DFT results

| Crystal | Symmetry | Case | Theory | Remark | Result | measured |
|---|---|---|---|---|---|---|
| Na$_3$Rh$_3$GeO$_8$ | R$\bar{3}$m | - | r2SCAN | - | E(VB) − E(VB−1) 0.06 eV | - |
| La$_2$NiPd$_3$Al$_2$ | P3m1 | - | r2SCAN | - | worst-axis resistivity scaling figure of merit ρ$_0$ × λ 19.6 ×10⁻¹⁶ Ω m² | - |
| Ca$_2$IrPdP$_2$ | Pmc2$_1$ | - | r2SCAN | - | per-atom electron population of the occupied Ir(5d) states 8.3; occupied Ir 5d band centre relative to E$_F$ -2.73 eV; per-atom electron population of the occupied Pd(4d) states 9.3; occupied Pd 4d band centre relative to E$_F$ -3.61 eV; per-atom electron population of the occupied P(3p) states 4.1; occupied P 3p band centre relative to E$_F$ -3.55 eV | - |
| Ta$_2$Pt | I4/mcm | - | r2SCAN | - | phonon-limited in-plane resistivity ρ$_{ab}$ at room temperature 41.14 μΩ·cm; c-axis electron-phonon resistivity at room temperature 33.10 μΩ·cm; electron-phonon coupling parameter 0.422; electron MFP at room temperature 4.271 nm | - |
| ZrO(SeO3) | P212121 | - | r2SCAN+D4 | - | ρ 4.33 g/cm3; ΔE vs. competing phases 51 meV atom⁻¹ | - |
| TlSnVBr$_6$ | P312 | - | r2SCAN+U+rVV10 | - | highest spin moment in any atom-centred sphere 2.39 Bohr magnetons | - |
| La2Pm3PuN6 | C2/m | - | r2SCAN | - | Pu spin moment magnitude (with SOC, without 4f moments) 3.82 Bohr magnetons | - |
| KSrAsO$_4$·8H$_2$O | I4$_1$md | conduction electrons | r2SCAN + SOC | - | absolute Seebeck coefficient S(T = 300 K) at doping level N = 1e+18 cm⁻³ -415 uV/K; absolute Seebeck coefficient S(T = 300 K) at doping level N = 1e+19 cm⁻³ -223 uV/K; absolute Seebeck coefficient S(T = 300 K) at doping level N = 1e+20 cm⁻³ -74 uV/K | - |
| CsCuNpTe$_3$ | Cmcm | - | r2SCAN+rVV10 | - | total magnetic moment per atom 0.0 Bohr magnetons per atom | - |
| titanium(IV) selenide (TiSe$_2$) | P4$_2$/mnm | - | PET-OMAD-S (machine-learned potential) | - | cell volume per atom 22 Å³ per atom | TiSe2 (P-3m1): volume = 21.60 Å³/atom (diffraction) |
| Nb$_3$V$_2$Ru | Cmmm | - | r2SCAN | - | per-atom electron population of the occupied Nb(4d) states 4.3; occupied Nb 4d band centre relative to E$_F$ -2.17 eV; per-atom electron population of the occupied V(3d) states 3.9; occupied V 3d band centre relative to E$_F$ -1.31 eV; per-atom electron population of the occupied Ru(4d) states 7.2; occupied Ru 4d band centre relative to E$_F$ -3.08 eV | - |
| amorphous Li–Nb–O (20 at.% Li, 20 at.% Nb and 60 at.% O) | - | - | r2SCAN+rVV10 | a learned potential made the glass; this method failed its lab check; its conductivities tend to be low | κ$_{AF}$ at 100 K 0.395 W/m-K; κ$_{AF}$ at 150 K 0.558 W/m-K; κ$_{AF}$ at 200 K 0.673 W/m-K; κ$_{AF}$ at 250 K 0.755 W/m-K; κ$_{AF}$ at 400 K 0.889 W/m-K; κ$_{AF}$ at 500 K 0.932 W/m-K | - |
| Li$_3$Fe(CO$_3$)(PO$_4$) | P2$_1$/m | - | r2SCAN+U | - | C–O nearest-neighbor distance 1.28 Å; P–O nearest-neighbor distance 1.52 Å; Li–O nearest-neighbor distance 1.86 Å; Fe–O nearest-neighbor distance 2.00 Å | - |
| ordered Ga$_{0.25}$Al$_{0.75}$As$_{0.25}$P$_{0.5}$Sb$_{0.25}$ | Amm2 | - | r2SCAN | - | enthalpy of formation -0.5 eV/atom | - |
| ScNbC$_2$ | P6$_3$/mmc | - | r2SCAN | - | interband contribution to ε$_2$ at 3 eV 6.8; interband contribution to ε$_2$ at 5 eV 12 | - |
| TaMo$_6$ | R$\bar{3}$m | - | r2SCAN+D3(BJ) | - | calculated electronic band gap 0.0 eV | - |
| barium hexafluoropalladate(IV) (BaPdF$_6$) | R$\bar{3}$ | - | r2SCAN | elastically unstable | stiffness coefficient c$_{11}$ 36.8 GPa; stiffness coefficient c$_{12}$ 19.9 GPa; stiffness coefficient c$_{13}$ 13.9 GPa; stiffness coefficient c$_{33}$ 41.6 GPa; stiffness coefficient c$_{44}$ 12.7 GPa; stiffness coefficient c$_{14}$ -1.4 GPa | - |
| junction between Cd$_{0.3125}$Mg$_{0.6875}$S$_{0.125}$Te$_{0.875}$ and Hg$_{0.625}$Mg$_{0.375}$S$_{0.25}$Te$_{0.75}$, pseudomorphic on CdTe(001) | - | - | HSE06 + SOC | - | E$_c$(Hg$_{0.625}$Mg$_{0.375}$S$_{0.25}$Te$_{0.75}$) - E$_c$(Cd$_{0.3125}$Mg$_{0.6875}$S$_{0.125}$Te$_{0.875}$) -1.141 eV; E$_v$(Cd$_{0.3125}$Mg$_{0.6875}$S$_{0.125}$Te$_{0.875}$) - E$_v$(Hg$_{0.625}$Mg$_{0.375}$S$_{0.25}$Te$_{0.75}$) -0.381 eV; calculated band gap of Cd$_{0.3125}$Mg$_{0.6875}$S$_{0.125}$Te$_{0.875}$ 2.112 eV; calculated band gap of Hg$_{0.625}$Mg$_{0.375}$S$_{0.25}$Te$_{0.75}$ 0.591 eV | - |
| SiSeS(010) surface | Ima2 | Se termination above S, from the bulk band edges | HSE06 | - | conduction band minimum below the vacuum level 3.3 eV | - |
| AgPd(BF$_4$)F$_2$ | P1 | - | r2SCAN | - | main Raman peak position 563 cm^-1; percentage of the total Raman spectral area in the strongest line 27; scattering efficiency per unit path length and solid angle of the strongest Raman peak 1700 ×10⁻⁹ per cm per sr; total Raman efficiency S$_{tot}$ 6400 ×10⁻⁹ per cm per sr; orientationally averaged clamped-ion permittivity 2.93 | - |
| ordered Hg$_{0.4}$Cd$_{0.4}$Zn$_{0.2}$Te | C2 | temperature: 900, bands: hse06, carriers: holes, doping: 19 | r2SCAN's bands fitted to HSE06's (with spin-orbit coupling) | - | bandgap of the input band structure (HSE06 with SOC) 0.72 eV | - |
| SrGa2Si2O8 | P21/c | Sr vacancy | r2SCAN with HSE06 band edges | further charges may be stable | number of unpaired electrons in the -1 charge state 1; number of unpaired electrons in the -2 charge state 0.00 | - |
| CoGa$_3$/6H-SiC(000$\bar{1}$) | - | - | r2SCAN with HSE06 band edges | this method failed its lab check | n-type Schottky barrier height 2.33 eV; p-type Schottky barrier height 0.58 eV | - |
| MgHg2Cd2Se5 | I-4m2 | Se vacancy, site 2c at 0 0.5 0.25 | r2SCAN+rVV10 with HSE06 band edges | - | transition level (2+/0) above E$_v$ 0.56 eV; transition level (2+/0) below E$_c$ 0.41 eV | - |
| Mg2SSe | R-3m | at 10 GPa | WC | - | cell volume per atom 17 Å³ per atom | - |
| Cu$_3$Ag | C2/m | - | r2SCAN | - | ω$_p$ 8.48 eV; v$_F$,rms 11.4 ×10⁵ m/s; resistivity–mean free path product (ρλ) 7.94 ×10⁻¹⁶ Ω m²; ħω_p,min 8.21 eV; ω$_p$,max 8.68 eV; ρ × λ (best axis) 7.56 ×10⁻¹⁶ Ω m² | - |
| ordered TiGe$_{1.5}$Si$_{0.5}$ | Pmma | - | r2SCAN | - | mean vibrational wavenumber of the Ti sublattice 238 cm^-1; mean vibrational wavenumber of the Ge sublattice 175 cm^-1; mean vibrational wavenumber of the Si sublattice 278 cm^-1 | - |
| Ba$_3$H$_5$Cl | Cmcm | - | r2SCAN | - | per-atom electron population of the occupied Ba(5p) states 6.0; DOS-weighted average of E − E$_{VBM}$ over occupied Ba 5p states -12.09 eV; per-atom electron population of the occupied H(1s) states 1.6; DOS-weighted average of E − E$_{VBM}$ over occupied H 1s states -1.33 eV; per-atom electron population of the occupied Cl(3p) states 5.8; DOS-weighted average of E − E$_{VBM}$ over occupied Cl 3p states -3.64 eV | - |
| K$_2$AgF$_3$ | Immm | - | r2SCAN | - | Ag–F nearest-neighbor distance 2.48 Å; K–F nearest-neighbor distance 2.57 Å | - |
| monoclinic Ga2S3 | Cc | - | r2SCAN | - | enthalpy of formation -0.8 eV/atom | formation enthalpy = -122.8 kcal/mol (298 K) |
| NaDy(SO4)2·H2O | P3121 | - | r2SCAN | 4f levels left out | hull distance 0.0 meV atom⁻¹; ρ 3.86 g/cm3 | NaDy(SO4)2(H2O) (phase not stated): density = 3.78 g/cm³ (298 K, pycnometry) |
| ordered BSe$_{0.5}$S$_{0.5}$ | Cm | - | HSE06 | - | enthalpy of formation -0.4 eV/atom | - |